Calculated properties

r2SCAN+rVV10 run on GaV4S8 (space group F-43m) finished: local spin moment on V = 1.15 μB [experiment: GaV4S8 (rhombohedral lacunar spinel, R3m): ordered moment = 0.22 μB (for V, 1.5 K, powder neutron diffraction)]